DFT results

According to DFT (r2SCAN), SrAu<sub>2</sub> (space group Imma, No. 74) has a volume per atom of 25 Å³/atom. In the lab, it shows a volume of 24.15 Å³/atom (diffraction).
At the DFT-LDA level, half-Heusler MgPtSb (space group F-43m) shows a volume per atom of 20 Å³/atom.
At the MACE-MPA-0 (machine-learned potential) level, CoAg (space group P-3m1, No. 164) shows a volume per atom of 15 Å³/atom.
At the MS2 level, ScYAl<sub>2</sub>N<sub>4</sub> (space group P4mm, No. 99) shows a volume per atom of 11 Å³/atom.
According to DFT (r2SCAN), TiTaCrB6 (space group P-6m2) has a volume per atom of 9 Å³/atom.
At the r2SCAN+rVV10 level, Cs<sub>2</sub>NiH<sub>6</sub> (space group Fm-3m, No. 225) shows a volume per atom of 18 Å³/atom.
According to r2SCAN+rVV10, Pb<sub>2</sub>IBrF<sub>2</sub> (space group P4mm, No. 99) has a volume per atom of 24 Å³/atom.
At the DFT (PBE) level, Y<sub>2</sub>Cu<sub>2</sub>In (space group P4/mbm, No. 127) shows a volume per atom of 21 Å³/atom.
According to DFT (PBEsol), germanium carbide (space group R-3m, No. 166) (+2% uniaxial deformation along [1-100]) has a volume per atom of 13 Å³/atom.
At the r2SCAN+D4 level, beta-zinc oxalate shows a volume per atom of 10 Å³/atom.
According to r2SCAN+rVV10, KBSe<sub>3</sub> (space group Cc, No. 9) (treated as non-magnetic) has a volume per atom of 25 Å³/atom.
At the DFT (PBE) level, InGaAlN<sub>3</sub> (space group P3m1, No. 156) (ε<sub>biax</sub> = -1.6% in the (0001) plane) shows a volume per atom of 13 Å³/atom.
At the DFT (r2SCAN) level, HfPtSn (space group F-43m, No. 216) shows a volume per atom of 21 Å³/atom. In experiments on it, the volume is 20.94 Å³/atom (diffraction).
At the DFT (r2SCAN) level, Ca<sub>5</sub>P<sub>8</sub> (space group C2/m, No. 12) shows a volume per atom of 22 Å³/atom.
At the PET-MAD-S 1.6 (machine-learned potential) level, CsCl-type ruthenium monosilicide shows a volume per atom of 12 Å³/atom.
At the r2SCAN+U level, NaCrTc<sub>2</sub>O<sub>6</sub> (space group R3, No. 146) shows a volume per atom of 11 Å³/atom.
According to DFT (PBEsol), HgZnTe<sub>2</sub> (space group P3m1, No. 156) has a volume per atom of 31 Å³/atom.
According to DFT (r2SCAN), YCuP<sub>2</sub> (space group P4/nmm, No. 129) has a volume per atom of 17 Å³/atom. As measured, YCuP2 (Cmme) has a volume of 17.13 Å³/atom (diffraction).
At the DFT (r2SCAN) level, CuWAl<sub>6</sub> (space group P4/mmm, No. 123) shows a volume per atom of 15 Å³/atom.
According to DFT (PBE), aluminum oxyfluoride (space group P-3, No. 147) has a volume per atom of 11 Å³/atom.
At the DFT (r2SCAN) level, AuCu3-type ScIn<sub>3</sub> (space group Pm-3m, No. 221) (-3.6% uniaxial deformation along [111]) shows a volume per atom of 22 Å³/atom. Measurements on unstrained ScIn3 (Pm-3m) find a volume of 22.18 Å³/atom (diffraction).
According to DFT-LDA, NaCl-type strontium sulfide (+2.4% uniaxial deformation along [111]) has a volume per atom of 26 Å³/atom. Measurements on unstrained SrS (Fm-3m) find a volume of 27.26 Å³/atom (diffraction).
At the DFT (r2SCAN) level, Sc<sub>2</sub>NiP<sub>2</sub> (space group P6<sub>3</sub>/mmc, No. 194) shows a volume per atom of 16 Å³/atom.
According to DFT (r2SCAN), lanthanum lutetium oxide (space group Pnma, No. 62) has a volume per atom of 15 Å³/atom.